At the r2SCAN level, L10 MnPd in P4/mmm shows an isochoric heat capacity (50 K) of 12.8 J/(mol K), an isochoric heat capacity (100 K) of 32.2 J/(mol K), an isochoric heat capacity (200 K) of 44.2 J/(mol K), an isochoric heat capacity (298 K) of 47.2 J/(mol K), an isochoric heat capacity (600 K) of 49.2 J/(mol K) and an isochoric heat capacity (1000 K) of 49.6 J/(mol K).
At the r2SCAN level, ordered Ba0.75Sr0.25O in Cmmm shows an isochoric heat capacity (50 K) of 16.0 J/(mol K), an isochoric heat capacity (100 K) of 31.6 J/(mol K), an isochoric heat capacity (200 K) of 43.0 J/(mol K), an isochoric heat capacity (298 K) of 46.4 J/(mol K), an isochoric heat capacity (600 K) of 49.0 J/(mol K) and an isochoric heat capacity (1000 K) of 49.6 J/(mol K).
At the r2SCAN level, YCr2Si2 in I4/mmm shows an isochoric heat capacity (50 K) of 18.0 J/(mol K), an isochoric heat capacity (100 K) of 57.0 J/(mol K), an isochoric heat capacity (200 K) of 97.0 J/(mol K), an isochoric heat capacity (298 K) of 110.5 J/(mol K), an isochoric heat capacity (600 K) of 121.0 J/(mol K) and an isochoric heat capacity (1000 K) of 123.5 J/(mol K).
According to r2SCAN+U, AgMgCo2F8 in Amm2 has an isochoric heat capacity (50 K) of 48 J/(mol K), an isochoric heat capacity (100 K) of 127 J/(mol K), an isochoric heat capacity (200 K) of 222 J/(mol K), an isochoric heat capacity (298 K) of 258 J/(mol K), an isochoric heat capacity (600 K) of 288 J/(mol K) and an isochoric heat capacity (1000 K) of 295 J/(mol K).
At the r2SCAN level, Al5C3N in P63/mmc shows an isochoric heat capacity (50 K) of 7.2 J/(mol K), an isochoric heat capacity (100 K) of 36.9 J/(mol K), an isochoric heat capacity (200 K) of 101.7 J/(mol K), an isochoric heat capacity (298 K) of 145.8 J/(mol K), an isochoric heat capacity (600 K) of 198.0 J/(mol K) and an isochoric heat capacity (1000 K) of 214.2 J/(mol K).
Experimentally, Zn2SiO4 (R-3) has a heat capacity of 123.3 J/(mol K) (298.15 K, evaluated compilation). According to r2SCAN, zinc silicate (Zn2SiO4) in I-42m has an isochoric heat capacity (50 K) of 20.3 J/(mol K), an isochoric heat capacity (100 K) of 52.5 J/(mol K), an isochoric heat capacity (200 K) of 95.9 J/(mol K), an isochoric heat capacity (298 K) of 122.5 J/(mol K), an isochoric heat capacity (600 K) of 156.1 J/(mol K) and an isochoric heat capacity (1000 K) of 167.3 J/(mol K).
At the r2SCAN+rVV10 level, Ag2HgSI2 in Cmc21 shows an isochoric heat capacity (50 K) of 90.6 J/(mol K), an isochoric heat capacity (100 K) of 120.6 J/(mol K), an isochoric heat capacity (200 K) of 139.2 J/(mol K), an isochoric heat capacity (298 K) of 144.6 J/(mol K), an isochoric heat capacity (600 K) of 148.2 J/(mol K) and an isochoric heat capacity (1000 K) of 149.4 J/(mol K).
According to r2SCAN, Sc4SeS2 in R-3m has an isochoric heat capacity (50 K) of 31.5 J/(mol K), an isochoric heat capacity (100 K) of 89.6 J/(mol K), an isochoric heat capacity (200 K) of 142.1 J/(mol K), an isochoric heat capacity (298 K) of 158.2 J/(mol K), an isochoric heat capacity (600 K) of 170.1 J/(mol K) and an isochoric heat capacity (1000 K) of 172.9 J/(mol K).
When La2Al2O6 (R-3c) is measured, the heat capacity is 185.29 J/(mol K) (298 K). According to r2SCAN, LAO (LaAlO3) in Imma has an isochoric heat capacity (50 K) of 12.5 J/(mol K), an isochoric heat capacity (100 K) of 35.0 J/(mol K), an isochoric heat capacity (200 K) of 72.0 J/(mol K), an isochoric heat capacity (298 K) of 93.5 J/(mol K), an isochoric heat capacity (600 K) of 115.0 J/(mol K) and an isochoric heat capacity (1000 K) of 121.0 J/(mol K).
At the r2SCAN level, titanium digermanide (TiGe2) in P6222 shows an isochoric heat capacity (50 K) of 16.2 J/(mol K), an isochoric heat capacity (100 K) of 44.4 J/(mol K), an isochoric heat capacity (200 K) of 64.5 J/(mol K), an isochoric heat capacity (298 K) of 69.9 J/(mol K), an isochoric heat capacity (600 K) of 73.5 J/(mol K) and an isochoric heat capacity (1000 K) of 74.4 J/(mol K).
According to r2SCAN, Ti2GaN MAX phase has an isochoric heat capacity (50 K) of 11.2 J/(mol K), an isochoric heat capacity (100 K) of 35.2 J/(mol K), an isochoric heat capacity (200 K) of 66.0 J/(mol K), an isochoric heat capacity (298 K) of 80.4 J/(mol K), an isochoric heat capacity (600 K) of 94.0 J/(mol K) and an isochoric heat capacity (1000 K) of 97.6 J/(mol K).
According to r2SCAN, ZrNi2P2 in I4/mmm has an isochoric heat capacity (50 K) of 24.5 J/(mol K), an isochoric heat capacity (100 K) of 60.5 J/(mol K), an isochoric heat capacity (200 K) of 97.5 J/(mol K), an isochoric heat capacity (298 K) of 110.5 J/(mol K), an isochoric heat capacity (600 K) of 121.0 J/(mol K) and an isochoric heat capacity (1000 K) of 123.5 J/(mol K).
At the r2SCAN level, rhombohedral Ni3Se2 in R32 shows an isochoric heat capacity (50 K) of 25.5 J/(mol K), an isochoric heat capacity (100 K) of 71.0 J/(mol K), an isochoric heat capacity (200 K) of 106.5 J/(mol K), an isochoric heat capacity (298 K) of 116.0 J/(mol K), an isochoric heat capacity (600 K) of 122.5 J/(mol K) and an isochoric heat capacity (1000 K) of 124.0 J/(mol K).
According to r2SCAN+U, Ba2Fe2Ti4O13 in C2/m has an isochoric heat capacity (50 K) of 57 J/(mol K), an isochoric heat capacity (100 K) of 162 J/(mol K), an isochoric heat capacity (200 K) of 321 J/(mol K), an isochoric heat capacity (298 K) of 405 J/(mol K), an isochoric heat capacity (600 K) of 487 J/(mol K) and an isochoric heat capacity (1000 K) of 510 J/(mol K).
At the r2SCAN level, Er4YAl15 in R-3m shows an isochoric heat capacity (50 K) of 82 J/(mol K), an isochoric heat capacity (100 K) of 250 J/(mol K), an isochoric heat capacity (200 K) of 406 J/(mol K), an isochoric heat capacity (298 K) of 454 J/(mol K), an isochoric heat capacity (600 K) of 488 J/(mol K) and an isochoric heat capacity (1000 K) of 494 J/(mol K).
At the r2SCAN level, Sc2MoO6 in P42/mnm shows an isochoric heat capacity (50 K) of 18.0 J/(mol K), an isochoric heat capacity (100 K) of 61.2 J/(mol K), an isochoric heat capacity (200 K) of 131.4 J/(mol K), an isochoric heat capacity (298 K) of 169.2 J/(mol K), an isochoric heat capacity (600 K) of 207.0 J/(mol K) and an isochoric heat capacity (1000 K) of 217.8 J/(mol K).
According to r2SCAN, MgCrSe2 in P4/mmm has an isochoric heat capacity (50 K) of 29.6 J/(mol K), an isochoric heat capacity (100 K) of 66.0 J/(mol K), an isochoric heat capacity (200 K) of 88.8 J/(mol K), an isochoric heat capacity (298 K) of 94.8 J/(mol K), an isochoric heat capacity (600 K) of 98.4 J/(mol K) and an isochoric heat capacity (1000 K) of 99.2 J/(mol K).
According to r2SCAN, HgZnS2 in P-4m2 has an isochoric heat capacity (50 K) of 34.4 J/(mol K), an isochoric heat capacity (100 K) of 59.2 J/(mol K), an isochoric heat capacity (200 K) of 84.4 J/(mol K), an isochoric heat capacity (298 K) of 92.0 J/(mol K), an isochoric heat capacity (600 K) of 97.6 J/(mol K) and an isochoric heat capacity (1000 K) of 99.2 J/(mol K).
At the r2SCAN+rVV10 level, SrYAgTe3 in P21/m shows an isochoric heat capacity (50 K) of 79.8 J/(mol K), an isochoric heat capacity (100 K) of 124.2 J/(mol K), an isochoric heat capacity (200 K) of 142.2 J/(mol K), an isochoric heat capacity (298 K) of 146.4 J/(mol K), an isochoric heat capacity (600 K) of 148.8 J/(mol K) and an isochoric heat capacity (1000 K) of 149.4 J/(mol K).
At the r2SCAN+rVV10 level, Sr4Te3Se in P2/c shows an isochoric heat capacity (50 K) of 103.2 J/(mol K), an isochoric heat capacity (100 K) of 164.8 J/(mol K), an isochoric heat capacity (200 K) of 189.6 J/(mol K), an isochoric heat capacity (298 K) of 195.2 J/(mol K), an isochoric heat capacity (600 K) of 198.4 J/(mol K) and an isochoric heat capacity (1000 K) of 199.2 J/(mol K).
According to r2SCAN, La2ZnRhO6 in P21/c has an isochoric heat capacity (50 K) of 38 J/(mol K), an isochoric heat capacity (100 K) of 96 J/(mol K), an isochoric heat capacity (200 K) of 172 J/(mol K), an isochoric heat capacity (298 K) of 206 J/(mol K), an isochoric heat capacity (600 K) of 237 J/(mol K) and an isochoric heat capacity (1000 K) of 245 J/(mol K).
At the r2SCAN level, Sc3Al5O12 in Ia-3d shows an isochoric heat capacity (50 K) of 20 J/(mol K), an isochoric heat capacity (100 K) of 96 J/(mol K), an isochoric heat capacity (200 K) of 248 J/(mol K), an isochoric heat capacity (298 K) of 340 J/(mol K), an isochoric heat capacity (600 K) of 446 J/(mol K) and an isochoric heat capacity (1000 K) of 478 J/(mol K).
According to r2SCAN, petedunnite (CaZnSi2O6) has an isochoric heat capacity (50 K) of 19 J/(mol K), an isochoric heat capacity (100 K) of 64 J/(mol K), an isochoric heat capacity (200 K) of 131 J/(mol K), an isochoric heat capacity (298 K) of 169 J/(mol K), an isochoric heat capacity (600 K) of 220 J/(mol K) and an isochoric heat capacity (1000 K) of 237 J/(mol K).
According to r2SCAN+rVV10, C9H6N12S4Zn4 in R3m has an isochoric heat capacity (50 K) of 119 J/(mol K), an isochoric heat capacity (100 K) of 242 J/(mol K), an isochoric heat capacity (200 K) of 378 J/(mol K), an isochoric heat capacity (298 K) of 466 J/(mol K), an isochoric heat capacity (600 K) of 648 J/(mol K) and an isochoric heat capacity (1000 K) of 749 J/(mol K).
According to r2SCAN, Pd3In7 in Im-3m has an isochoric heat capacity (50 K) of 125 J/(mol K), an isochoric heat capacity (100 K) of 202 J/(mol K), an isochoric heat capacity (200 K) of 236 J/(mol K), an isochoric heat capacity (298 K) of 243 J/(mol K), an isochoric heat capacity (600 K) of 248 J/(mol K) and an isochoric heat capacity (1000 K) of 249 J/(mol K).
According to r2SCAN, CoAl2Cr3S8 in R3m has an isochoric heat capacity (50 K) of 38 J/(mol K), an isochoric heat capacity (100 K) of 134 J/(mol K), an isochoric heat capacity (200 K) of 258 J/(mol K), an isochoric heat capacity (298 K) of 302 J/(mol K), an isochoric heat capacity (600 K) of 336 J/(mol K) and an isochoric heat capacity (1000 K) of 344 J/(mol K).
At the r2SCAN+U level, CaLaFeTaO6 in Pc shows an isochoric heat capacity (50 K) of 34 J/(mol K), an isochoric heat capacity (100 K) of 92 J/(mol K), an isochoric heat capacity (200 K) of 167 J/(mol K), an isochoric heat capacity (298 K) of 202 J/(mol K), an isochoric heat capacity (600 K) of 235 J/(mol K) and an isochoric heat capacity (1000 K) of 244 J/(mol K).
In experiments on MnS (Fm-3m), the heat capacity is 50 J/(mol K) (298.15 K, evaluated table of thermochemical data). According to r2SCAN, gamma-manganese(II) sulfide (MnS) in P63mc has an isochoric heat capacity (50 K) of 13.2 J/(mol K), an isochoric heat capacity (100 K) of 26.6 J/(mol K), an isochoric heat capacity (200 K) of 40.8 J/(mol K), an isochoric heat capacity (298 K) of 45.4 J/(mol K), an isochoric heat capacity (600 K) of 48.6 J/(mol K) and an isochoric heat capacity (1000 K) of 49.4 J/(mol K).
At the r2SCAN+rVV10 level, Ba4In2Se2S5 in P4/mbm shows an isochoric heat capacity (50 K) of 131 J/(mol K), an isochoric heat capacity (100 K) of 228 J/(mol K), an isochoric heat capacity (200 K) of 290 J/(mol K), an isochoric heat capacity (298 K) of 308 J/(mol K), an isochoric heat capacity (600 K) of 320 J/(mol K) and an isochoric heat capacity (1000 K) of 322 J/(mol K).
When TiBr2 (P-3m1) is measured, the heat capacity is 78.72 J/(mol K) (powder, 298 K). According to r2SCAN+U+rVV10, titanium dibromide (TiBr2) in P-3m1 has an isochoric heat capacity (50 K) of 28.8 J/(mol K), an isochoric heat capacity (100 K) of 53.1 J/(mol K), an isochoric heat capacity (200 K) of 67.8 J/(mol K), an isochoric heat capacity (298 K) of 71.4 J/(mol K), an isochoric heat capacity (600 K) of 74.1 J/(mol K) and an isochoric heat capacity (1000 K) of 74.4 J/(mol K).
According to r2SCAN, YRh2Si2 in I4/mmm has an isochoric heat capacity (50 K) of 21.0 J/(mol K), an isochoric heat capacity (100 K) of 59.0 J/(mol K), an isochoric heat capacity (200 K) of 97.5 J/(mol K), an isochoric heat capacity (298 K) of 110.5 J/(mol K), an isochoric heat capacity (600 K) of 121.0 J/(mol K) and an isochoric heat capacity (1000 K) of 123.5 J/(mol K).
According to r2SCAN, olivine-type NaGdGeO4 has an isochoric heat capacity (50 K) of 24.5 J/(mol K), an isochoric heat capacity (100 K) of 65.1 J/(mol K), an isochoric heat capacity (200 K) of 112.7 J/(mol K), an isochoric heat capacity (298 K) of 136.5 J/(mol K), an isochoric heat capacity (600 K) of 162.4 J/(mol K) and an isochoric heat capacity (1000 K) of 170.1 J/(mol K).